Simulation summary

[PET-OMat-S (machine-learned potential)] MoAlN2 in P3m1, #156: elastic stiffness constant C44 = 78.28 GPa, Poisson's ratio (Hill) = 0.345, aggregate compressional wave velocity V_P = 7.448 km s⁻¹, transverse acoustic velocity v_T in polycrystalline form = 3.620 km s⁻¹, Debye temperature from elastic wave velocities = 539.4 K
[PBEsol] B2 PdCu in Pm-3m, #221, uniaxially strained by -2% along [110]: lowest zone-center optical phonon frequency (negative if imaginary) = 215.2 cm-1
[r2SCAN, static, by perturbation theory] In2AsP3O12 in P63: static powder d_eff = 0.36 pm/V, maximum co-polarised NLO coefficient d in the static limit = 0.38 pm/V
[HSE06@PBE] GaAlN2 in C222, #21, -0.5% biaxial epitaxial strain on (110), i.e. {100} referred to the cubic parent cell: calculated max. energy gap near E_F = 3.975 eV, calculated gap between the highest occupied and lowest unoccupied levels = 3.975 eV
[r2SCAN] potassium lutetium sulfide (KLuS2) in R-3m, #166: cell volume per atom = 25 Å^3/atom; vs lab value: volume = 24.61 Å³/atom (301 K, diffraction)
[r2SCAN+rVV10] VFe3GeTe2 in P63/mmc, #194: magnetization M = 0.7 μ_B/atom
[PBE] lead sulphide (PbS), two-dimensional crystal: ionization potential (IP) = 4.2 eV
[PBE] ScNiAsH in P3m1, #156: cell volume per atom = 13 Å^3/atom
[r2SCAN+D4] HgCdO2 in C2/m, #12: ρ = 9.30 g/cc, decomposition energy ΔE_d (compound minus competing phases) = -15 meV per atom
[PBEsol, at 300 K with vibrations] Li3In in Fm-3m, #225: V(300 K) from PBEsol including phonons = 18.47 Å^3/atom
[r2SCAN+U] Fe2Cr2O9 in C2/m, #12: calculated smallest direct band-gap energy E_g,dir = 2.34 eV
[PBE] Cu2InGaO4 in P-3m1, #164: formation energy = -1.2 eV/atom
[r2SCAN+rVV10] tantalum dioxychloride (TaO2Cl) in Pnma, #62: cell volume per atom = 18 Å^3/atom
[r2SCAN] Ra2Pd2Cd in Immm, #71: magnetization M = 0.0 μ_B/atom
[PBEsol] YLuTa2O8 in C2, #5, W_Ta (site 1 of 2), 1/4 substitution: total spin magnetic moment of the cell = 0.999 μB, maximum local spin moment = 0.692 μB
[r2SCAN+rVV10] CsPa2S6 in P4/mmm, #123: cell volume per atom = 32 Å^3/atom